Crystal & Space group & System & Functional & Result & experimental value \\
\hline
tetragonal TlInTe2 & I4/mcm & - & DFT-r2SCAN & atomic volume 34.1 Å³ per atom & volume = 32.38 Å³/atom (diffraction) \\
rocksalt ZnTe & - & - & PET-OMat-S (machine-learned potential) & atomic volume 24.2 Å³ per atom & ZnTe (F-43m): volume = 28.22 Å³/atom (diffraction) \\
Li$_3$Cu$_2$P$_2$ & R-3m, #166 & - & DFT-r2SCAN & lowest principal value of ρ$_e$-ph at 300 K from the r2SCAN functional 7.29 μΩ cm; ratio of the largest to the smallest principal resistivity calculated with r2SCAN 63.21; phonon-limited resistivity at 77 K from the Ziman formula (r2SCAN) 1.26 μΩ cm; temperature coefficient of resistivity (TCR) due to electron-phonon scattering at 300 K, calculated with r2SCAN 0.40 % per K; Drude mean free time of electrons at 300 K from the r2SCAN functional 23.0 fs; r2SCAN plasma frequency 4.43 eV & - \\
Cu2Sb-type MnAlGe & P4/nmm, #129 & - & r2SCAN+rVV10 & atomic volume 14.7 Å³ per atom & volume = 15.15 Å³/atom (diffraction) \\
α-W & - & -2% biaxial strain in the (111) plane & DFT-PBEsol & lattice parameter a 3.133 angstrom; calculated density 19.88 g/cc; average nearest-neighbor distance 2.689 angstrom; shortest bond length from W to its first coordination sphere 2.689 angstrom; distance from W to its farthest first-shell neighbor 2.784 angstrom; strain component in the direction normal to (111) 1.896 % & unstrained W (bcc, Im-3m): a = 3.158 Å (293 K), density = 19.3 g/cm³ (wire) \\
RbKCoO$_3$ & P2$_1$/m, #11 & - & r2SCAN+U & calculated density 3.40 g/cc; ΔE vs. competing phases 28 meV/atom & - \\
AuBrLa2N2 & No. 65 & - & DFT-r2SCAN & calculated density 7.56 g/cc; cohesive energy 4.89 eV atom⁻¹; density of states at the Fermi energy 0.02 per eV per atom & - \\
NiPdZn2 & P4/mmm & - & DFT-r2SCAN & enthalpy of formation -0.39 eV atom⁻¹ & - \\
WAs$_2$ & C2/m, #12 & - & optB88-vdW & N(E) within ~0.2 eV of E$_F$ 0.397 states/eV per atom & - \\
Ca$_2$Co$_3$Fe$_2$O$_{10}$ & C2, #5 & - & DFT-r2SCAN & atomic volume 11.2 Å³ per atom & - \\
hcp Mg & - & - & LAK & N(E) within ~0.4 eV of E$_F$ 0.320 states/eV per atom & - \\
SnWO4 & Pnna & - & DFT-r2SCAN & atomic volume 13.8 Å³ per atom & volume = 13.65 Å³/atom (diffraction) \\